Calculated properties

With r2SCAN meta-GGA, we obtain for Nb2Mn2Fe2Si5 (Ibam) a maximum magnetic moment on an individual atom of 2.49 μ_B, a μ_0M_s of 0.00 T, a modulus of the electron spin polarization P(EF) of 0.00 % and an energetic preference for ferromagnetism over the lowest-lying alternative ordering of -43 meV per magnetic atom. Calculations on Fe2O(SO4)2·8H2O (P-1) with r2SCAN+U+rVV10 yield a maximum magnetic moment on an individual atom of 3.72 μ_B, a μ_0M_s of 0.00 T and an energetic preference for ferromagnetism over the lowest-lying alternative ordering of -185 meV per magnetic atom. With r2SCAN meta-GGA, we obtain for the Nb-Co-Al compound NbCoAl (Pnma) a maximum magnetic moment on an individual atom of 1.47 μ_B, a μ_0M_s of 0.44 T, a modulus of the electron spin polarization P(EF) of 18 % and an energetic preference for ferromagnetism over the lowest-lying alternative ordering of 5 meV per magnetic atom. Calculations on the iron nickel boride FeNiB (Fmmm) with r2SCAN meta-GGA yield a maximum magnetic moment on an individual atom of 2.33 μ_B, a μ_0M_s of 1.10 T, a modulus of the electron spin polarization P(EF) of 50 % and an energetic preference for ferromagnetism over the lowest-lying alternative ordering of 56 meV per magnetic atom. With r2SCAN+rVV10, we obtain for Mn5GePo3 (P4/nmm) a maximum magnetic moment on an individual atom of 4.23 μ_B, a μ_0M_s of 0.00 T and an energetic preference for ferromagnetism over the lowest-lying alternative ordering of -329 meV per magnetic atom. Calculations on the zirconium titanium lead boride Zr3Ti3Pb2B (P-62m) with r2SCAN meta-GGA yield a maximum magnetic moment on an individual atom of 0.47 μ_B, a μ_0M_s of 0.00 T, a modulus of the electron spin polarization P(EF) of 0.00 % and an energetic preference for ferromagnetism over the lowest-lying alternative ordering of -5 meV per magnetic atom. With r2SCAN meta-GGA, we obtain for Ca2GdTaO6 (P21) a maximum magnetic moment on an individual atom of 6.86 μ_B, a μ_0M_s of 0.00 T and an energetic preference for ferromagnetism over the lowest-lying alternative ordering of -1 meV per magnetic atom. As measured, CrAs (MnP type, Pnma) has an ordered moment of 1.7 μB (for Cr). As measured, CrAs (zincblende, F-43m) has a saturation magnetisation of 0.704 T. Calculations on chromium arsenide (P6_3/mmc) with r2SCAN+rVV10 yield a maximum magnetic moment on an individual atom of 2.80 μ_B, a μ_0M_s of 0.00 T, a modulus of the electron spin polarization P(EF) of 0.00 % and an energetic preference for ferromagnetism over the lowest-lying alternative ordering of -32.5 meV per magnetic atom. Calculations on the uranium tin telluride USnTe4 (Cmc2_1) with r2SCAN+rVV10 yield a maximum magnetic moment on an individual atom of 2.12 μ_B. Calculations on the Cs-Pd compound Cs4Pd (P4/mcc) with r2SCAN+rVV10 yield a maximum magnetic moment on an individual atom of 0.02 μ_B, a μ_0M_s of 0.02 T and a modulus of the electron spin polarization P(EF) of 21 %. With r2SCAN meta-GGA, we obtain for the aluminum vanadium sulfide AlV4S8 (F-43m) a maximum magnetic moment on an individual atom of 1.15 μ_B, a μ_0M_s of 0.26 T, a modulus of the electron spin polarization P(EF) of 100 % and an energetic preference for ferromagnetism over the lowest-lying alternative ordering of 13 meV per magnetic atom. With r2SCAN meta-GGA, we obtain for Sc6V7W2N5 (P4/nmm) a maximum magnetic moment on an individual atom of 1.27 μ_B, a μ_0M_s of 0.00 T, a modulus of the electron spin polarization P(EF) of 0.00 % and an energetic preference for ferromagnetism over the lowest-lying alternative ordering of -26 meV per magnetic atom. With r2SCAN meta-GGA, we obtain for Ca5VO6 (C2/m) a maximum magnetic moment on an individual atom of 2.26 μ_B, a μ_0M_s of 0.00 T and an energetic preference for ferromagnetism over the lowest-lying alternative ordering of -11 meV per magnetic atom. Calculations on the W-Fe compound WFe3 (Cmcm) with r2SCAN meta-GGA yield a maximum magnetic moment on an individual atom of 2.80 μ_B, a μ_0M_s of 1.42 T, a modulus of the electron spin polarization P(EF) of 22 % and an energetic preference for ferromagnetism over the lowest-lying alternative ordering of 46 meV per magnetic atom. With r2SCAN+U, we obtain for CoFe3(PO4)4 (Pm) a maximum magnetic moment on an individual atom of 3.98 μ_B, a μ_0M_s of 0.04 T and an energetic preference for ferromagnetism over the lowest-lying alternative ordering of -51 meV per magnetic atom. In the lab, Mn3AlC (Pm-3m) shows an ordered moment of 1.25 μB (perovskite type, for Mn) and a saturation moment per atom of 0.726 μB (powder, 77 K, Faraday balance). Calculations on the manganese aluminum carbide Mn3AlC (Pm-3m) with r2SCAN meta-GGA yield a maximum magnetic moment on an individual atom of 2.96 μ_B, a μ_0M_s of 0.00 T, a modulus of the electron spin polarization P(EF) of 0.00 % and an energetic preference for ferromagnetism over the lowest-lying alternative ordering of -16 meV per magnetic atom. With r2SCAN meta-GGA, we obtain for the rhodium niobium oxide RhNb3O10 (Pm) a maximum magnetic moment on an individual atom of 0.46 μ_B, a μ_0M_s of 0.00 T and an energetic preference for ferromagnetism over the lowest-lying alternative ordering of -18 meV per magnetic atom. With r2SCAN+U, we obtain for K2NiO2 (I4/mmm) a maximum magnetic moment on an individual atom of 1.36 μ_B, a μ_0M_s of 0.00 T and an energetic preference for ferromagnetism over the lowest-lying alternative ordering of -6 meV per magnetic atom. With r2SCAN+U, we obtain for Cu6InO8 (Fm-3m) (remark: the magnetic order is undecided) a maximum magnetic moment on an individual atom of 0.63 μ_B, a μ_0M_s of 0.06 T and an energetic preference for ferromagnetism over the lowest-lying alternative ordering of -29 meV per magnetic atom. With r2SCANh, we obtain for the aluminum titanium oxide AlTi2O5 (Cmcm) a maximum magnetic moment on an individual atom of 0.31 μ_B, a μ_0M_s of 0.00 T and an energetic preference for ferromagnetism over the lowest-lying alternative ordering of -2 meV per magnetic atom. With r2SCAN+U, we obtain for the nickel uranium oxide NiUO4 (I4_1md) a maximum magnetic moment on an individual atom of 1.69 μ_B, a μ_0M_s of 0.00 T and an energetic preference for ferromagnetism over the lowest-lying alternative ordering of -3 meV per magnetic atom.